Simulation summary

Task: estimate the r2SCAN+rVV10 result for the cubic VN(100)/tetragonal PbClF(001) interface (remark: this method failed a lab check: work of separation).
Answer: work of separation 0.541 J/m²

Q: What does r²SCAN give for tetragonal SrRhPdSn2 in P4/nmm, No. 129?
A: The electrons per atom (filled shells, Rh 4d) is 8.5, the band centre from the Fermi level (filled shells, Rh 4d) is -2.38 eV, the electrons per atom (filled shells, Pd 4d) is 9.4, the band centre from the Fermi level (filled shells, Pd 4d) is -3.29 eV, the electrons per atom (filled shells, Sn 5s) is 1.5 and the band centre from the Fermi level (filled shells, Sn 5s) is -7.60 eV.

Task: estimate the LDA (VWN) result for tetragonal Ni2CuGa in P4/mmm, No. 123.
Answer: density of states within about 0.2 eV of the Fermi level 0.291 states/eV per atom

Task: estimate the HSE06 result for orthorhombic LaAuO2 in Immm, No. 71.
Answer: computed band gap 1.98 eV

Q: What does PBEsol give for V5Mn4C2 in I4/mmm?
A: The energy of formation is -0.35 eV/atom.

Q: What does r²SCAN give for alpha-Ta2C in P-3m1 (-4.5% biaxial strain in the (10-10) plane)?
A: The lattice constant c is 4.723 Å, the density is 15.85 g/cm³, the mean distance to the nearest neighbour is 2.135 Å, the shortest distance from C to its first shell of neighbours is 2.135 Å, the longest distance from C to its first shell of neighbours is 2.215 Å and the strain normal to the (10-10) plane is 3.459 %.
As measured, unstrained Ta2C (P-3m1) has a = 3.103, c = 4.938 Å (experimental value quoted from Bowman) and a density of 14.9 g/cm³ (X-ray density).

Q: What does HSE06 with r2SCAN's spin-orbit shift give for the MoSeS/SnSe2 vdW heterojunction?
A: The computed lower sheet's gap is 1.45 eV and the computed upper sheet's gap is 1.94 eV.

Task: estimate the r²SCAN result for Ba3Cu2O4Cl2 in Pmma.
Answer: bulk over shear modulus 2.11, longitudinal sound speed 4.28 km/s, transverse sound speed 2.31 km/s, mean sound speed 2.58 km/s, Debye temperature 287 K and minimum lattice thermal conductivity 0.69 W/(m K)

Q: What does r2SCAN+rVV10 give for a two-dimensional crystal of monoclinic ordered MoSSe0.5Te0.5 in C2/m, No. 12 (1L)?
A: The cleavage energy is 0.35 J/m2.

Q: What does r2SCAN+U give for orthorhombic BaCrF5 in P212121, No. 19?
A: The vibrational free energy (50 K) is 51 meV/atom, the vibrational free energy (100 K) is 48 meV/atom, the vibrational free energy (200 K) is 35 meV/atom, the vibrational free energy (298 K) is 13 meV/atom, the vibrational free energy (600 K) is -94 meV/atom and the vibrational free energy (1000 K) is -293 meV/atom.

Task: estimate the r2SCAN+rVV10 result for C12H10Cl3NO3S in P21/m.
Answer: energy above hull 254 meV/atom, cohesive energy 4.82 eV/atom and density 1.72 g/cm³

Task: estimate the r2SCAN+rVV10 shifted to the HSE06 gap result for orthorhombic ordered Cs0.2K0.8I in Immm, No. 71.
Answer: refractive index at 589 nm (along a) 1.75, refractive index at 589 nm (along b) 1.76 and refractive index at 589 nm (along c) 1.76

Task: estimate the r²SCAN result for K2Ac2IrO7 in R-3c.
Answer: computed least direct gap 0.88 eV and computed band gap with spin-orbit coupling 0.69 eV

Task: estimate the HSE06 result for TlAc3O6 in Cmc21.
Answer: net moment 0.00 μB/atom

Q: What does r²SCAN give for hexagonal Mg2RhIn in P63/mmc, No. 194 (remark: metallic, and in good metals electrons carry most of the heat)?
A: The bulk over shear modulus is 3.30, the longitudinal sound speed is 4.52 km/s, the transverse sound speed is 2.10 km/s, the mean sound speed is 2.37 km/s, the Debye temperature is 263 K and the minimum lattice thermal conductivity is 0.68 W/(m K).

Q: What does r²SCAN give for tetragonal NaSrHfNbO6 in P4/nmm, No. 129?
A: The energy relative to the F-43m order is 20.74 meV/atom.